At the self-consistent phonons (a learned potential corrected by r2SCAN, on DFT's structure as the potential relaxed it when warm) level, double perovskite barium magnesium tungstate (Fm-3m, No. 225) (temperature: 300) shows a static ω<sub>min</sub> in the supercell (SCPH, r2SCAN-corrected ML potential, T = 300 K) of 65 cm-1, a SCPH static frequency of the lowest cell-doubling phonon at room temperature with an r2SCAN-corrected MLIP of 78 cm-1, a static ω(Γ) of the lowest optical branch at room temperature (SCPH, ML potential corrected to r2SCAN) of 123 cm-1, an anharmonicity measure σ at room temperature from SCPH with an r2SCAN-corrected potential of 0.21, a SCPH volume V at room temperature with an interatomic potential corrected to the r2SCAN level of 13.48 Å3/atom and a F<sub>vib</sub>(300 K, SCPH, r2SCAN-corrected MLIP) of 28.2 meV/atom. Experiment gives it a volume of 13.32 Å³/atom (diffraction).
At the r2SCAN+rVV10 level, Ba<sub>2</sub>Sn intermetallic (Fm-3m, No. 225) shows a crystal density of 4.46 g/cm³, an E<sub>hull</sub> (compound itself excluded from the hull) of 65 meV/atom and a crystal binding energy relative to isolated atoms of 3.36 eV atom⁻¹.
At the PBE level, the cadmium mercury sulfide CdHgS<sub>2</sub> (P-4m2, No. 115) (-1.5% biaxial strain parallel to (001)) shows an energy relative to the unstrained structure of 1.762 meV/atom and an avg. in-plane stress (+ = tension) of -0.681 GPa.
At the HSEsol level, Al<sub>2</sub>BeSb<sub>2</sub>Te (Imm2, No. 44) shows a net spin moment of 0.00 Bohr magnetons per atom.
At the r2SCAN+rVV10 level, MAX-phase Hf<sub>2</sub>NSn shows a ΔH<sub>f</sub> of -1.16 eV atom⁻¹.
According to PBEsol, NpBi<sub>2</sub> intermetallic (P2<sub>1</sub>/m, No. 11) has a f → unoccupied band transition energy within Hubbard-I of 1.5 eV.
At the r²SCAN level, Mo2O6·H2O (R3) shows a clamped-ion dielectric permittivity ε(∞) of 4.15.
At the r2SCAN+rVV10 level, AgAl<sub>3</sub> intermetallic (R-3m, No. 166) shows a DOS near E<sub>F</sub> (about ±0.2 eV) of 0.323 states/eV per atom and an avg. Fermi velocity v<sub>F</sub> of 11.28 10⁵ m/s.
According to HSE06+D3, lanthanum iodide (Cmcm, No. 63) has a ΔH<sub>f</sub> of -1.76 eV atom⁻¹. Experiment gives it a formation enthalpy of -668.9 kJ/mol (298 K).
At the r²SCAN level, AlAsNSc (P3m1, No. 156) shows a computed direct gap E<sub>g</sub>,dir of 2.103 eV.
At the PBEsol level, zinc selenide (under 2 GPa) shows an average lattice thermal conductivity at room temperature of 22.04 W/m-K and an average lattice thermal conductivity of the isotopically pure crystal at room temperature of 23.37 W/m-K. Experimentally, ZnSe (F-43m) at ambient pressure has a thermal conductivity of 17.31 W/(m K) (295 K, photopyroelectric diffusivity and effusivity).
At the r2SCAN+D4 level, 2H-SiC (P63mc) shows a computed direct gap E<sub>g</sub>,dir of 4.504 eV. In experiments on SiC (3C, F-43m), the smallest direct gap is 6.0 eV (298 K).